DFT results

Experimentally, Ti (P63/mmc) has a volume of 17.66 Å³/atom (diffraction). With LDA, we obtain for alpha-titanium a volume of 16.1 A^3/atom.